DFT results

Formula, Symmetry, Case, expt., Method, Remark, Result
Ag7Au2Al2, "C2/m, No. 12", -, -, r2SCAN meta-GGA, -, colour CIELAB (L*) 85; colour CIELAB (a*) 2; colour CIELAB (b*) 0.00; colour CIELAB (C*) 2
Co2InGe2, C2/m, -, -, r2SCAN meta-GGA, -, volume 15 Å³ per atom
K2CdP2O7, C2/c, -, "a = 9.737, b = 5.548, c = 12.766 Å (single crystal, single-crystal diffraction, on the paper's own axes)", r2SCAN meta-GGA, -, lattice constant a 9.774 Å; lattice constant b 5.561 Å; lattice constant c 12.79 Å; β of the conventional cell 106.9 °
zinc orthosilicate (Zn2SiO4), "I-42m, No. 121", "(101) surface plane, 4.0 Å film", -, HSE06+BSE, -, binding energy of the lowest direct exciton 2.250 eV; energy of the lowest bright exciton 2.671 eV
LaRhIn, "P-62m, No. 189", -, -, r2SCAN meta-GGA, -, shear modulus 26 GPa; Young's modulus 71 GPa
BaMg3Se4, P63/mmc, -, -, MACE-MPA-0 (machine-learned potential), -, elastic constant C44 32.55 GPa; Poisson's ratio (Hill average) 0.264; longitudinal speed of sound in a polycrystal 4.556 km/s; transverse speed of sound in a polycrystal 2.582 km/s; elastic Debye temperature 294.7 K
ordered ZnSe0.875S0.125, "F-43m, No. 216", -, -, HSE06 hybrid DFT, -, calculated band gap with spin-orbit coupling 2.34 eV
CsBi, "P2_1/c, No. 14", -, -, r2SCAN+rVV10, -, energy above hull 0.0 meV/atom; cohesive energy 2.20 eV/atom; density 5.89 g/cm³; formation energy with spin-orbit coupling -0.556 eV/atom
La2Ni3ZnSb4, P-4m2, -1% uniaxial strain along [110], -, DFT (PBEsol), -, volume 20 Å³ per atom
YPt2 on AlGaSb2(001), -, -, -, r2SCAN meta-GGA, -, interface energy 0.23 J/m²
CaAg6Sb2, "P4/mmm, No. 123", -, -, WC, -, energy of formation -0.2 eV per atom
Ti8Ga2C3N3, "P-3m1, No. 164", -, -, r2SCAN meta-GGA, -, mean Bader basin volume (Ti) 8.7 Å³; mean Bader basin volume (Ga) 21.5 Å³; mean Bader basin volume (C) 12.5 Å³; mean Bader basin volume (N) 11.5 Å³
Pb3Cd3SSe5, "P3m1, No. 156", -, -, DFT-LDA, -, mean electron mass 0.19 electron masses
In2PaBr6, "P2_1/c, No. 14", -, -, r2SCAN+rVV10, -, other spins edge below the valence band top 1.32 eV; other spins edge above the conduction band bottom 0.43 eV
ordered Zr0.5Ti0.5S2, "P-3m1, No. 164", -, -, r2SCAN+rVV10, -, energy above hull 32 meV/atom; cohesive energy 5.49 eV/atom; density 3.51 g/cm³
CaRhPdGe2, I-4m2, -, -, r2SCAN meta-GGA, -, bulk modulus 105 GPa
TaMo3, "Immm, No. 71", -, -, r2SCAN meta-GGA, -, density of states within about 0.2 eV of the Fermi level 0.429 states/eV per atom
anti-ThCr2Si2-type Gd2BiO2, -, -, -, MGGAC, -, density of states within about 0.4 eV of the Fermi level 0.126 states/eV per atom; spin polarisation near the Fermi level -2.93 %; largest spin moment on one atom 6.797 μB
Cu2CdSnTe2S2, "Fmm2, No. 42", tin vacancy, -, r2SCAN+rVV10 with HSE06 band edges, -, transition level above valence band (+2/+1) 0.12 eV; transition level below conduction band (+2/+1) 0.44 eV; transition level above valence band (+1/0) 0.17 eV; transition level below conduction band (+1/0) 0.39 eV
Ge3As2Te6, "R3m, No. 160", -, -, HSE06+SOC, -, undoped conductivity over relaxation time (300 K) 19 ×10¹⁸ per Ω m s; undoped conductivity over relaxation time (600 K) 23 ×10¹⁸ per Ω m s; undoped conductivity over relaxation time (900 K) 28 ×10¹⁸ per Ω m s
ScAl2CON, "R3m, No. 160", -, -, r2SCAN meta-GGA, -, bulk modulus 193 GPa
buetschliite (K2Ca(CO3)2), -, at 300 K, -, r2SCAN meta-GGA, -, frequency below which heat is carried (50%) 70 cm-1
Cs2Al2As2O7, "Imm2, No. 44", -, -, r2SCAN meta-GGA, -, isochoric specific heat at 298 K 0.417 J/(g K)
Ta3In, Cmmm, -, -, r2SCAN meta-GGA, -, density 14.51 g/cm³; mean distance to the nearest neighbour 2.849 Å; lattice constant a 3.426 Å; lattice constant b 4.699 Å; lattice constant c 9.353 Å; mean distance from the Ta site to its 14 nearest neighbours 3.083 Å
terbium orthothiophosphate (TbPS4), "I4_1/acd, No. 142", "(101) surface plane, outermost layer 3 S, subsurface Tb2S2, from the bulk band edges", -, r2SCAN meta-GGA, 4f levels left out, surface ionization energy 6.2 eV
ordered Ga0.5Al0.5Sb, "R3m, No. 160", -, -, DFT (PBEsol), -, density 4.89 g/cm³; energy above competing phases 3 meV/atom
Sn2WMoS8, "P3m1, No. 156", -1% uniaxial strain along [1-100], -, r2SCAN0, "doubtful: the step to a band edge, which was taken from another method's bands, may not hold here", calculated band gap 1.1 eV
ordered Hf1.5Zr0.5N (101) surface, "Pm, No. 6", -, -, r2SCAN meta-GGA, -, surface energy 2.3 J/m²
SrCaAu2Sn2, "P-3m1, No. 164", -, -, OFR2, -, density of states within about 0.2 eV of the Fermi level 0.329 states/eV per atom
BiCuSnS4, "Imma, No. 74", -, -, HSE06+SOC, -, undoped Seebeck coefficient (300 K) -271 μV/K; undoped Seebeck coefficient (600 K) -146 μV/K; undoped Seebeck coefficient (900 K) -118 μV/K
SmSI(0001) [R-3m]/Ca3Ti2O7(100) [Cmc2_1], -, -, -, r2SCAN+rVV10 with HSE06 band edges, 4f levels left out, valence offset (film less substrate) -1.12 eV; conduction offset (film less substrate) -1.98 eV
FePd(101) [P4/mmm] on top of PdF4(010) [Fdd2], -, -, -, r2SCAN+rVV10, -, shortest distance across 1.94 Å